| Formula | Space group | lab value | Functional | Remark | Result |
|---|---|---|---|---|---|
| orthorhombic BiRu₂O₇ (bismuth ruthenium oxide) | I2₁2₁2₁ | - | HSE06 | - | calculated minimum direct band gap 0.51 eV |
| tetragonal LiZn₂InTe₄ (lithium zinc indium telluride) | I4̄ | - | HSE06 | - | calculated minimum direct band gap 1.85 eV; mass density 5.14 g/cm³ |
| BaSr2MnO5 | I4/mcm | - | HSE06 | - | calculated minimum direct band gap 2.77 eV |
| monoclinic CsNa(NO₃)₂ | C2/c | - | HSE06 | - | calculated minimum direct band gap 5.38 eV; calculated band-gap energy (incl. SOC) 5.38 eV |
| rhombohedral Ba₂EuV₂O₈ (barium europium vanadium oxide) | R3̄m | - | HSE06 | - | calculated minimum direct band gap 1.92 eV |
| La4Al2O9 | P21/c | - | r2SCAN | - | calculated minimum direct band gap 4.77 eV |
| Rb2SrMnBr6 | Fm-3m | - | HSE06 | - | calculated minimum direct band gap 4.94 eV |
| monoclinic Nb₃I₇Br | Cm | - | r2SCAN+rVV10 | - | calculated minimum direct band gap 0.56 eV; calculated band-gap energy (incl. SOC) 0.41 eV |
| tetragonal silicon ditelluride (SiTe₂) | I4̄2d | - | HSE06 | - | calculated minimum direct band gap 2.15 eV |
| monoclinic Cs₃AlO₃ (cesium aluminum oxide) | P2₁/c | - | HSE06 | - | calculated minimum direct band gap 3.77 eV; calculated band-gap energy (incl. SOC) 3.77 eV |
| triclinic C₃₄H₃₁NO₂ | P1 | - | HSE06 | - | calculated minimum direct band gap 4.93 eV; calculated band-gap energy (incl. SOC) 4.91 eV |
| LiSrSmS3 | C2/m | - | HSE06 | 4f levels left out | calculated minimum direct band gap 2.66 eV |
| triclinic Sr₂FeN₂ (strontium iron nitride) | P1̄ | - | HSE06 | - | calculated minimum direct band gap 1.48 eV |
| 3R-molybdenum diselenide | - | MoSe2 (3-layer polytype, R3m): optical gap = 1.4 eV (nanostructure, 2 layers, 4 K, photoluminescence); MoSe2 (P63/mmc): smallest direct gap = 1.55 eV (single crystal, 300 K, A exciton transition energy, exciton binding not added, piezoreflectance) | HSE06 | - | calculated minimum direct band gap 1.89 eV; calculated band-gap energy (incl. SOC) 1.39 eV |
| rhombohedral Ba₂GaNbO₆ (barium gallium niobium oxide) | R3̄m | - | HSE06 | - | calculated minimum direct band gap 4.63 eV; calculated band-gap energy (incl. SOC) 4.63 eV |
| monoclinic Cs₆Ho₂₁S₃₄Cl | C2/m | - | HSE06 | 4f levels left out | calculated minimum direct band gap 2.76 eV |